DFT-r2SCAN predicts that tetragonal Al6TaZr [P4/mmm, #123] has an energy above hull of 16 meV/atom, a cohesive energy of 4.83 eV/atom, a states at Fermi level of 0.20 per eV per atom, an unenhanced Sommerfeld coefficient of 3.76 mJ/(mol K²), a density of 5.45 g/cm³ and a formation energy with spin-orbit coupling of -0.429 eV/atom.
r2SCAN+rVV10, harmonic predicts that orthorhombic HgTe4Zn3 [Pmn2_1, #31] has a top of the phonon spectrum by r2SCAN of 202 cm⁻¹, a vibrational entropy at 298 K by r2SCAN of 350.4 J/(mol K), a most imaginary phonon (negative, or 0 if there is none) by r2SCAN of 0 cm⁻¹, a root-mean-square displacement of Te along one axis at 0 K by r2SCAN of 0.04 Å, a mean frequency of Te's vibrations by r2SCAN of 115 cm⁻¹ and a mean force constant of Te by r2SCAN of 120 N/m.
DFT-r2SCAN gives orthorhombic CoY2Zr [Pnma, #62] an energy above hull of 138 meV/atom, a cohesive energy of 4.69 eV/atom, a states at Fermi level of 1.08 per eV per atom, an unenhanced Sommerfeld coefficient of 10.16 mJ/(mol K²) and a density of 5.68 g/cm³.
When LiInSe2 (Pna21) is measured, the heat capacity is 95.08 J/(mol K) (295 K, calorimetry). r2SCAN+rVV10 predicts that LiInSe2 [Pna21] has an isochoric heat capacity (50 K) of 33.6 J/(mol K), an isochoric heat capacity (100 K) of 60.0 J/(mol K), an isochoric heat capacity (200 K) of 84.0 J/(mol K), an isochoric heat capacity (298 K) of 92.0 J/(mol K), an isochoric heat capacity (600 K) of 97.6 J/(mol K) and an isochoric heat capacity (1000 K) of 99.2 J/(mol K).
DFT-r2SCAN predicts that hexagonal Al3CuHf3Ni2 [P-62m, #189] has an energy above hull of 34 meV/atom, a cohesive energy of 5.36 eV/atom, a states at Fermi level of 0.37 per eV per atom, an unenhanced Sommerfeld coefficient of 7.83 mJ/(mol K²), a density of 9.39 g/cm³ and a formation energy with spin-orbit coupling of -0.578 eV/atom.
PBEsol+DMFT gives tetragonal CCo2MgRh [P4/mmm, #123] ((001)-plane biaxial strain: +2.25%) an electronic heat capacity coefficient γ of 24.355 mJ/(mol K²).
DFT-r2SCAN predicts that orthorhombic Ga3La2Ni [Fmmm, #69] has an energy above hull of 76 meV/atom, a cohesive energy of 4.15 eV/atom, a states at Fermi level of 0.97 per eV per atom, an unenhanced Sommerfeld coefficient of 13.68 mJ/(mol K²) and a density of 6.60 g/cm³.
r2SCAN+rVV10 gives rhombohedral Ca2CuZn [R3m, #160] an energy above hull of 20 meV/atom, a cohesive energy of 2.70 eV/atom, a states at Fermi level of 0.58 per eV per atom, an unenhanced Sommerfeld coefficient of 5.52 mJ/(mol K²) and a density of 3.17 g/cm³.